DFT results

We ran DFT (r2SCAN) on Ta<sub>2</sub>FeNi<sub>9</sub> [P4/mmm, tetragonal] and found that its shear modulus μ is 87.3 GPa, its E is 232 GPa, its lateral contraction ratio ν is 0.33, its density is 11.2 g/cm3, its incompressibility K is 229 GPa and its universal anisotropic index is 0.39.
When Ca<sub>8</sub>RhZn<sub>2</sub> [C2/m, monoclinic] is calculated with DFT (r2SCAN), the shear modulus μ is 9.8 GPa, the E is 26.1 GPa, the lateral contraction ratio ν is 0.33, the density is 2.75 g/cm3, the incompressibility K is 25.6 GPa and the universal anisotropic index is 0.71.
When WFe<sub>3</sub>Si<sub>2</sub> [P4/mmm, tetragonal] is calculated with DFT (r2SCAN), the shear modulus μ is 149 GPa, the E is 366 GPa, the lateral contraction ratio ν is 0.23, the density is 10.1 g/cm3, the incompressibility K is 225 GPa and the universal anisotropic index is 0.15.
We ran r2SCAN+rVV10 on Y<sub>8</sub>SiTe<sub>4</sub>Se<sub>3</sub> [R-3m, rhombohedral] and found that its shear modulus μ is 42.4 GPa, its E is 106 GPa, its lateral contraction ratio ν is 0.25, its density is 5.82 g/cm3, its incompressibility K is 72.3 GPa and its universal anisotropic index is 1.3.
We ran DFT (r2SCAN) on TiMoC<sub>2</sub> [R-3m, rhombohedral] and found that its shear modulus μ is 219 GPa, its E is 531 GPa, its lateral contraction ratio ν is 0.21, its density is 6.85 g/cm3, its incompressibility K is 310 GPa and its universal anisotropic index is 0.11.
When Cu<sub>8</sub>Zn<sub>2</sub>Ga [C2/m, monoclinic] is calculated with DFT (r2SCAN), the shear modulus μ is 44.7 GPa, the E is 122 GPa, the lateral contraction ratio ν is 0.36, the density is 8.88 g/cm3, the incompressibility K is 147 GPa and the universal anisotropic index is 4.0.
We ran DFT (r2SCAN) on SrZnAs<sub>2</sub> [I4/mmm, tetragonal] and found that its shear modulus μ is 37.2 GPa, its E is 91.2 GPa, its lateral contraction ratio ν is 0.22, its density is 5.50 g/cm3, its incompressibility K is 54.5 GPa and its universal anisotropic index is 0.25.
When Na<sub>3</sub>TlF<sub>6</sub> [P2<sub>1</sub>/c, monoclinic] is calculated with DFT (r2SCAN), the shear modulus μ is 19 GPa and the E is 50 GPa.
We ran DFT (r2SCAN) on Cr<sub>2</sub>FeB<sub>2</sub> [P4/mbm, tetragonal] and found that its shear modulus μ is 211 GPa, its E is 507 GPa, its lateral contraction ratio ν is 0.20, its density is 6.86 g/cm3, its incompressibility K is 282 GPa and its universal anisotropic index is 0.19.
When Y<sub>5</sub>Rh<sub>4</sub>Pt [P4/mmm, tetragonal] is calculated with DFT (r2SCAN), the shear modulus μ is 33.2 GPa, the E is 91.0 GPa, the lateral contraction ratio ν is 0.37, the density is 8.65 g/cm3, the incompressibility K is 118 GPa and the universal anisotropic index is 0.17.
When claudetite (As<sub>2</sub>O<sub>3</sub>) [P2<sub>1</sub>/c, monoclinic] is calculated with r2SCAN+rVV10, the shear modulus μ is 15.5 GPa, the E is 37.8 GPa, the lateral contraction ratio ν is 0.22, the density is 4.29 g/cm3, the incompressibility K is 21.7 GPa and the universal anisotropic index is 1.3. Experimentally, it has a density of 4020 kg/m³, or 4.02 g/cm³ (monoclinic (claudetite II)) and a bulk modulus of 21 GPa (synchrotron powder diffraction in helium to 30 GPa). Experimentally, As2O3 (amorphous) has a shear modulus of 4.5 GPa, a Young's modulus of 11.9 GPa and a Poisson's ratio of 0.32.
When Ti<sub>4</sub>PdIn [P4/mmm, tetragonal] is calculated with DFT (r2SCAN), the shear modulus μ is 55.7 GPa, the E is 146 GPa, the lateral contraction ratio ν is 0.31, the density is 6.63 g/cm3, the incompressibility K is 126 GPa and the universal anisotropic index is 2.3.
When Sc<sub>3</sub>Te [Cmcm, orthorhombic] is calculated with DFT (r2SCAN), the shear modulus μ is 41 GPa and the E is 102 GPa.
When Na<sub>2</sub>CrCl<sub>4</sub> [P2<sub>1</sub>/c, monoclinic] is calculated with r2SCAN+U, the shear modulus μ is 12.7 GPa, the E is 32.9 GPa, the lateral contraction ratio ν is 0.30, the density is 2.52 g/cm3, the incompressibility K is 26.5 GPa and the universal anisotropic index is 0.45.
When Ba5Mg4Ag [P4/mmm] is calculated with DFT (r2SCAN), the shear modulus μ is 10.9 GPa, the E is 27.2 GPa, the lateral contraction ratio ν is 0.25, the density is 3.68 g/cm3, the incompressibility K is 18.0 GPa and the universal anisotropic index is 0.79.
When Bi<sub>2</sub>TeO<sub>5</sub> [P2<sub>1</sub>/c, monoclinic] is calculated with DFT (r2SCAN), the shear modulus μ is 21.9 GPa, the E is 55.1 GPa, the lateral contraction ratio ν is 0.26, the density is 7.74 g/cm3, the incompressibility K is 30.0 GPa and the universal anisotropic index is 1.7. Experiment gives Bi2TeO5 (smirnite, Aem2) a density of 7.78 g/cm³ (specific gravity).
When BaLaBiNiO<sub>6</sub> [P1, triclinic] is calculated with r2SCAN+U, the shear modulus μ is 57.2 GPa, the E is 150 GPa, the lateral contraction ratio ν is 0.31, the density is 7.67 g/cm3, the incompressibility K is 129 GPa and the universal anisotropic index is 0.15.
When MgTiNi<sub>2</sub> [P4/mmm, tetragonal] is calculated with DFT (r2SCAN), the shear modulus μ is 51.7 GPa, the E is 135 GPa, the lateral contraction ratio ν is 0.30, the density is 5.69 g/cm3, the incompressibility K is 113 GPa and the universal anisotropic index is 0.58.
We ran r2SCAN+rVV10 on AuScTe2 [P21/c] and found that its shear modulus μ is 12.5 GPa, its E is 32.2 GPa, its lateral contraction ratio ν is 0.29, its density is 7.27 g/cm3, its incompressibility K is 23.0 GPa and its universal anisotropic index is 9.0.
We ran DFT (r2SCAN) on La<sub>3</sub>Pd<sub>4</sub>Cu<sub>2</sub> [C2/m, monoclinic] and found that its shear modulus μ is 17.7 GPa, its E is 49.7 GPa, its lateral contraction ratio ν is 0.40, its density is 8.17 g/cm3, its incompressibility K is 79.5 GPa and its universal anisotropic index is 1.3.
We ran r2SCAN+rVV10 on ScHf<sub>3</sub>C<sub>3</sub> [P2/m, monoclinic] and found that its shear modulus μ is 134 GPa and its E is 321 GPa.
We ran r2SCAN+rVV10 on Ca<sub>3</sub>Pr<sub>22</sub>C<sub>8</sub>Br<sub>40</sub> [P-1, triclinic] and found that its shear modulus μ is 14 GPa and its E is 36 GPa.
We ran DFT (r2SCAN) on YRhCu [Cmcm, orthorhombic] and found that its shear modulus μ is 39.3 GPa, its E is 106 GPa, its lateral contraction ratio ν is 0.35, its density is 7.94 g/cm3, its incompressibility K is 119 GPa and its universal anisotropic index is 0.54.
We ran DFT (r2SCAN) on Sc<sub>6</sub>AsS<sub>3</sub> [P2<sub>1</sub>/m, monoclinic] and found that its shear modulus μ is 49.4 GPa, its E is 125 GPa, its lateral contraction ratio ν is 0.26, its density is 3.72 g/cm3, its incompressibility K is 87.2 GPa and its universal anisotropic index is 0.34.